When Cs6Na2Te in Fm-3m is calculated with r²SCAN+rVV10, the average volume per atom is 85.8 Å³/atom.

We ran DFT (PBEsol) on LuGaO3 in P63/mmc (+1% biaxial strain in the (0001) plane) (remark: without LO-TO splitting) and found that its maximum zone-center phonon frequency (no LO-TO splitting) is 709 cm⁻¹.

We ran DFT (PBEsol) on Al3NdNiPd in P63/mmc (-1% equibiaxial strain in (0001)) and found that its largest single-site spin moment (m_max) is 3.002 μB and its mean in-plane stress (negative in compression) is -2.081 GPa.

When an O6SnSr2Ti(100) slab in I4/m (5.6 Å thin film) is calculated with DFT (PBEsol), the computed E_g is 3.06 eV.

When Ba4MnO5 in Immm is calculated with r²SCAN+U (remark: the magnetic order is undecided), the net magnetic moment μ is 0.36 μB/atom.

When BiF6OTa in Cmme is calculated with hybrid DFT (HSE06), the computed minimum direct band gap is 4.83 eV and the computed band gap with SOC is 4.38 eV.

We ran r²SCAN+rVV10 on LiPS4Zn in I-4 and found that its net magnetic moment μ is 0.00 μB/atom.

We ran DFT (r2SCAN) on B3N3O4Si2 in Cmm2 (ISPIN = 1) and found that its heat of formation is -2.12 eV per atom.

When Cl4ILi in P-1 is calculated with r²SCAN+D4 (remark: without LO-TO splitting), the maximum zone-center phonon frequency (no LO-TO splitting) is 285 cm⁻¹.

We ran our DFT code (PBEsol) on GaN: GaN with 1 F, 1 Mg and 2 H added, and 1 Ga and 1 N removed, in charge state +1, structure 84d67d and found that its energy relative to the initial configuration is -2.28 eV.

When Cu2O4Pb in I41/a is calculated with DFT (r2SCAN), the largest site-resolved magnetic moment is 0.57 μB, the magnetic polarization J is 0.00 T and the energy gain of the FM state over the most stable alternative spin configuration is -9 meV per magnetic atom.

When a C3Hf2Ti(10-10) slab in P-3m1 (5.6 Å thin film) is calculated with DFT (PBE), the work function φ is 3.75 eV.

When O7Ti4 in C2/m is calculated with hybrid DFT (HSE06), the electronic band gap at the HSE06 level is 0.00 eV. Experimentally, O7Ti4 (phase not stated) has an optical gap of 0.25 eV (low-temperature phase, approximate, optical absorption onset).

When rhombohedral AlBiO3 in R3c is calculated with hybrid DFT (HSE06), the average volume per atom is 11.1 Å³/atom.

We ran r²SCAN+rVV10 on Br6RaTh in C2/c and found that its average volume per atom is 37.3 Å³/atom.

When LaPb3 in Pm-3m is calculated with PBE+D3(BJ) (remark: doubtful), the Fermi velocity averaged over the Fermi surface is 5.671 10⁵ m/s.

We ran r²SCAN+rVV10 on B2SiTa2 in Cmcm (ISPIN = 1) and found that its average volume per atom is 12.1 Å³/atom.

We ran DFT (r2SCAN) on GeTeZr in P4/nmm and found that its calculated density is 6.76 g cm⁻³, its cohesion energy is 4.84 eV per atom and its density of states at the Fermi level is 0.22 per eV per atom. When GeTeZr (P4/nmm) is measured, the density is 7.66 g/cm³ (tetragonal, X-ray density).

When Al2CuLiSi in P3m1 is calculated with DFT (r2SCAN), the maximum phonon frequency ω_max at the Gamma point (no NAC) is 374 cm⁻¹, the lowest optical phonon frequency is 128 cm⁻¹ and the RMS phonon frequency is 243 cm⁻¹.

We ran DFT (PBEsol) on Na2PPd in R3m and found that its heat of formation is -0.38 eV per atom.

We ran DFT (r2SCAN) on CaC2-type C2Y (uniaxial strain ∥ [001]: -1%) and found that its average volume per atom is 13.8 Å³/atom. When unstrained C2Y (I4/mmm) is measured, the volume is 13.95 Å³/atom (diffraction).

When BGaPSb in P3m1 (+4.5% equibiaxial strain in (0001)) is calculated with GW (G₀W₀@PBEsol), the computed E_g is 0.78 eV.

We ran DFT (r2SCAN) on BaF4Li2 in Ama2 and found that its calculated density is 4.61 g cm⁻³ and its cohesion energy is 4.78 eV per atom.

When LuVS4 in I41/amd (-2% uniaxial strain along [110]) is calculated with DFT (r2SCAN), the computed E_g is 0.81 eV.

When ZnTe, doped with 10^16.9 cm⁻³ As, grown at 700 °C with anion share 0.5 is calculated with VASP (PBEsol with hybrid band edges), the log10 p (cm^-3) is 16.87, the decimal logarithm of the compensation charge density in cm⁻³ is 12.22 and the thermodynamic supersaturation is -0.595 eV.

When Rb3Cu4O8 in P-1 is calculated with DFT (r2SCAN), the average volume per atom is 16.7 Å³/atom.

When Co2TlZr in Fm-3m is calculated with DFT (r2SCAN), the calculated density is 10.74 g cm⁻³, the energy above the convex hull of competing phases is 137 meV per atom, the cohesion energy is 4.36 eV per atom and the density of states at the Fermi level is 0.30 per eV per atom.

We ran r²SCAN+U on CsMnO2 in I41/amd and found that its net magnetic moment μ is 1.00 μB/atom.

When 6H-CSi (input structure: variant 1 in space group P63mc) is calculated with hybrid DFT (HSE06), the computed E_g is 2.97 eV. When it is measured, the band gap is 3.02 eV (6H, 0 K, indirect).

When a (100) film of RhGe (about 9 Å thick, with Si for the outermost Ge) is calculated with DFT (PBEsol), the electronic density of states near the Fermi level (within about 0.2 eV) is 0.614 states/eV per atom.

We ran r²SCAN+rVV10 on I5KO13 in C2 and found that its incompressibility is 27 GPa.

We ran LAK on AsB2Sb in P-4m2 (+2.4% equibiaxial strain in (001)) and found that its energy relative to the unstrained structure is 14.22 meV per atom and its mean in-plane stress (negative in compression) is 5.606 GPa.